| Crystal | Symmetry | Case | Method | Remark | Result | measured |
|---|---|---|---|---|---|---|
| Ag2AuAlF6 | C2/m | - | r2SCAN | - | phonon contribution to the entropy (T = 50 K) 43 J/(mol K); phonon contribution to the entropy (T = 100 K) 107 J/(mol K); phonon contribution to the entropy (T = 200 K) 213 J/(mol K); phonon contribution to the entropy (T = 298 K) 292 J/(mol K); phonon contribution to the entropy (T = 600 K) 451 J/(mol K); phonon contribution to the entropy (T = 1000 K) 575 J/(mol K) | - |
| La2Ag3Al4Sn | P-4m2 | - | r2SCAN | - | formation energy relative to the convex hull 54 meV per atom; atomization energy per atom 3.84 eV/atom; electronic density of states at the Fermi level N(EF) 0.37 per eV per atom; γ_band 8.7 mJ/(mol K²); ρ 6.29 g/cm^3; E_form (SOC) -0.431 eV/atom | - |
| Ni5GaP | P4/mmm | - | PBEsol+DMFT | - | γ 3.325 mJ/(mol K²) | - |
| ScAg2 | Cmcm | - | r2SCAN | - | formation energy relative to the convex hull 100 meV per atom; atomization energy per atom 3.45 eV/atom; electronic density of states at the Fermi level N(EF) 0.51 per eV per atom; γ_band 3.60 mJ/(mol K²); ρ 7.66 g/cm^3 | - |
| Ir2PtNi | I-4m2 | +1.5% equibiaxial strain in (001), other strain components zero | PBEsol+DMFT | - | γ 15.752 mJ/(mol K²) | - |
| WPt3 | P4/mmm | - | r2SCAN | - | softest optical mode frequency at q = 0 (negative if unstable) 72.02 1/cm; isotropically averaged linear thermal expansion coefficient (TEC) at 300 K 8.075 ppm/°C; Grüneisen parameter at 300 K 2.573; heat capacity at 300 K under constant pressure 100.20 J/(mol K); S at 298.15 K 156.48 J/(mol K) | - |
| TiTaPt2 | Cmmm | - | r2SCAN | - | formation energy relative to the convex hull 19 meV per atom; atomization energy per atom 6.83 eV/atom; electronic density of states at the Fermi level N(EF) 0.50 per eV per atom; γ_band 4.68 mJ/(mol K²); ρ 16.3 g/cm^3; E_form (SOC) -0.826 eV/atom | - |
| Fe2Al9 | P21/c | - | PBEsol+DMFT at 600 K with a fixed double counting | - | magnetic-ion character at the poorer band edge in DMFT, set to 0 if gapless or if a wide band determines the gap 0.00 %; electronic heat capacity coefficient by DMFT 18 mJ/(mol K²) | - |
| Sc5Nb2O12 | C2/m | on the lattice of La5Nb2O12 | PBEsol+DMFT | - | γ 6.19 mJ/(mol K²) | - |
| SrPdGa2Ge | Imm2 | - | r2SCAN | - | formation energy relative to the convex hull 31 meV per atom; atomization energy per atom 3.70 eV/atom; electronic density of states at the Fermi level N(EF) 0.29 per eV per atom; γ_band 3.45 mJ/(mol K²); ρ 6.73 g/cm^3 | - |
| Ca2Cu3AgAs4 | P-4m2 | - | r2SCAN | - | formation energy relative to the convex hull 48 meV per atom; atomization energy per atom 3.56 eV/atom; electronic density of states at the Fermi level N(EF) 0.31 per eV per atom; γ_band 7.3 mJ/(mol K²); ρ 6.10 g/cm^3 | - |
| Ca2CdO3 | P-3m1 | - | r2SCAN | - | softest optical mode frequency at q = 0 (negative if unstable) 111.8 1/cm; isotropically averaged linear thermal expansion coefficient (TEC) at 300 K 11.07 ppm/°C; linear thermal expansion coefficient perpendicular to the c axis at 300 K 10.44 ppm/°C; linear thermal expansivity along c at 300 K 12.32 ppm/°C; Grüneisen parameter at 300 K 1.617; heat capacity at 300 K under constant pressure 129.42 J/(mol K) | - |
| BaPt6Si4 | P1 | - | r2SCAN | - | formation energy relative to the convex hull 100 meV per atom; atomization energy per atom 5.77 eV/atom; electronic density of states at the Fermi level N(EF) 0.33 per eV per atom; γ_band 8.6 mJ/(mol K²); ρ 11.53 g/cm^3; E_form (SOC) -0.756 eV/atom | - |
| PdNi2Ga | P4/mmm | - | PBEsol+DMFT | - | γ 25.736 mJ/(mol K²) | - |
| Mg3Ga2Al2 | Immm | - | r2SCAN | - | formation energy relative to the convex hull 59 meV per atom; atomization energy per atom 2.63 eV/atom; electronic density of states at the Fermi level N(EF) 0.33 per eV per atom; γ_band 5.39 mJ/(mol K²); ρ 3.40 g/cm^3 | - |
| ordered Mg0.5Zn0.5O | P3m1 | - | r2SCAN | - | phonon contribution to the entropy (T = 50 K) 2.0 J/(mol K); phonon contribution to the entropy (T = 100 K) 8.4 J/(mol K); phonon contribution to the entropy (T = 200 K) 23.2 J/(mol K); phonon contribution to the entropy (T = 298 K) 36.8 J/(mol K); phonon contribution to the entropy (T = 600 K) 66.6 J/(mol K); phonon contribution to the entropy (T = 1000 K) 91.0 J/(mol K) | - |
| calcite-type ScBO3 | - | - | first-order quasi-harmonic phonons in HSE06 (with r2SCAN's k-mesh correction) | - | average linear thermal expansion coefficient at 300 K (HSE06) 5.1 ppm/°C; linear expansion coefficient α averaged over 300–1000 K with the HSE06 hybrid functional 6.5 ppm/°C; average Grüneisen parameter at 300 K (HSE06) 0.98; rate of pressure rise with temperature at constant volume (HSE06, 300 K) 2.52 MPa/K; Reuss bound on the bulk modulus at 300 K calculated with the HSE06 hybrid functional 163.5 GPa; constant-pressure heat capacity Cp at 300 K (HSE06) 78.5 J/(mol K) | linear thermal expansion coefficient 9.72 10⁻⁶/K (calcite type, along c, 298 K), bulk modulus 166 GPa (synchrotron powder XRD in a diamond anvil cell at room temperature) |
| B2 TiCo | Pm-3m | - | PBEsol+DMFT | - | γ 10.818 mJ/(mol K²) | - |
| Au5Sn in which nickel replaces 4 of 20 gold atoms | - | - | r2SCAN | it fails the test of stability | ΔV/V on formation from the elements -4.61 %; enthalpy of formation -0.0006 eV/atom; energy above competing phases 0.0946 eV/atom | - |
| Sc3RhPd2 | P4/mmm | - | r2SCAN | - | formation energy relative to the convex hull 5 meV per atom; atomization energy per atom 5.25 eV/atom; electronic density of states at the Fermi level N(EF) 0.54 per eV per atom; γ_band 7.68 mJ/(mol K²); ρ 7.16 g/cm^3 | - |
| BiSnO2F | P21/m | - | r2SCAN | - | phonon contribution to the entropy (T = 50 K) 19.0 J/(mol K); phonon contribution to the entropy (T = 100 K) 49.5 J/(mol K); phonon contribution to the entropy (T = 200 K) 102.5 J/(mol K); phonon contribution to the entropy (T = 298 K) 143.0 J/(mol K); phonon contribution to the entropy (T = 600 K) 223.5 J/(mol K); phonon contribution to the entropy (T = 1000 K) 285.5 J/(mol K) | - |
| SrGa2As2 | P2/m | - | r2SCAN, harmonic, at constant volume | - | r2SCAN harmonic phonon heat capacity at 298 K 118.5 J/(mol K) | - |
| HfIr6Al5 | Immm | - | r2SCAN | - | formation energy relative to the convex hull 40 meV per atom; atomization energy per atom 6.60 eV/atom; electronic density of states at the Fermi level N(EF) 0.24 per eV per atom; γ_band 6.8 mJ/(mol K²); ρ 14.31 g/cm^3; E_form (SOC) -0.988 eV/atom | - |
| MoCo5 | Cmmm | -3% (100) biaxial strain | PBEsol+DMFT | - | γ 43.662 mJ/(mol K²) | - |
| La2Zn7Ge | P-4m2 | - | r2SCAN | - | formation energy relative to the convex hull 51 meV per atom; atomization energy per atom 2.63 eV/atom; electronic density of states at the Fermi level N(EF) 0.41 per eV per atom; γ_band 9.6 mJ/(mol K²); ρ 6.94 g/cm^3 | - |
| KInTe2 | I4/mcm | - | r2SCAN+rVV10, harmonic, at constant volume | - | r2SCAN harmonic phonon heat capacity at 298 K 97.6 J/(mol K) | - |
| Eu3TaAs3O | Pnma | - | r2SCAN+rVV10 | - | formation energy relative to the convex hull 0.0 meV per atom; atomization energy per atom 5.16 eV/atom; electronic density of states at the Fermi level N(EF) 0.14 per eV per atom; γ_band 2.64 mJ/(mol K²); ρ 7.16 g/cm^3; E_form (SOC) -1.717 eV/atom | - |
| RhAu5Zn6 | Immm | - | r2SCAN | - | formation energy relative to the convex hull 29 meV per atom; atomization energy per atom 2.88 eV/atom; electronic density of states at the Fermi level N(EF) 0.32 per eV per atom; γ_band 9.0 mJ/(mol K²); ρ 13.47 g/cm^3; E_form (SOC) -0.267 eV/atom | - |
| Dy2AuAl6Si4 | R-3m | - | r2SCAN | 4f levels left out | formation energy relative to the convex hull 0.0 meV per atom; electronic density of states at the Fermi level N(EF) 0.21 per eV per atom; γ_band 6.5 mJ/(mol K²); ρ 5.21 g/cm^3; E_form (SOC) -0.441 eV/atom | - |
| YSbSe4 | C2/m | - | PET-MAD, harmonic, at constant volume, on a structure that the potential relaxed and DFT didn't | - | lattice specific heat Cv at 298 K (harmonic phonons, ML potential) 144.0 J/(mol K) | - |
| Ba3YFe2O8 | P-3m1 | - | r2SCAN+U | - | formation energy relative to the convex hull 84 meV per atom; electronic density of states at the Fermi level N(EF) 0.70 per eV per atom; γ_band 23.1 mJ/(mol K²); ρ 5.32 g/cm^3 | - |
| Ba2ZnSe3 | Pnma | - | r2SCAN+rVV10 | - | CV at 50 K 70.2 J/(mol K); CV at 100 K 118.2 J/(mol K); CV at 200 K 140.4 J/(mol K); CV at 298 K 145.2 J/(mol K); CV at 600 K 148.8 J/(mol K); CV at 1000 K 149.4 J/(mol K) | - |